First-principles data

Experimentally, IrGa (Pm-3m) has a volume of 13.55 Å³/atom (diffraction). When CsCl-type IrGa (space group Pm-3m) is calculated with r2SCAN, the volume is 13.9 Å³/atom.
When WNbTaC3 (space group I4mm, No. 107) is calculated with r2SCAN, the volume is 10.9 Å³/atom.
When Sn4ThSb5 (space group R-3m, No. 166) is calculated with r2SCAN, the volume is 30.4 Å³/atom.
In the lab, unstrained NiSi2 (Fm-3m) shows a volume of 13.17 Å³/atom (diffraction). We ran GFN1-xTB (tight binding) on fluorite-type nickel disilicide (-1.5% strain applied along the [001] axis) and found that its volume is 15.0 Å³/atom.
Experimentally, ScF3 (Pm-3m) has a volume of 16.15 Å³/atom (300 K, diffraction). We ran r2SCAN on scandium fluoride (space group I-4, No. 82) and found that its volume is 10.2 Å³/atom.
When HgAgNaCl5 (space group Cc, No. 9) is calculated with r2SCAN+rVV10, the volume is 25.2 Å³/atom.
We ran PBEsol+D3(BJ) on ordered Al0.5Ga0.5P (space group P-4m2, No. 115) and found that its volume is 20.1 Å³/atom.
When FeCr3S6 (space group R3) is calculated with r2SCAN, the volume is 18.5 Å³/atom.
In experiments on unstrained Ba (Im-3m), the volume is 63.44 Å³/atom (300 K, diffraction). We ran PBEsol on bcc barium (-2.4% strain applied along the [111] axis) and found that its volume is 56.9 Å³/atom.
When unstrained ZnGeN2 (Pna21) is measured, the volume is 11.40 Å³/atom (diffraction). We ran RPBE on zinc germanium nitride (space group R-3m, No. 166) ((0001)-plane biaxial strain: -1.2%) and found that its volume is 10.0 Å³/atom.
In experiments on KH (Fm-3m), the volume is 23.15 Å³/atom (diffraction). We ran PBEsol on potassium hydride (space group Fm-3m, No. 225) and found that its volume is 22.0 Å³/atom.
When NiLiF4 (space group I4_1md, No. 109) is calculated with r2SCAN+U, the volume is 10.2 Å³/atom.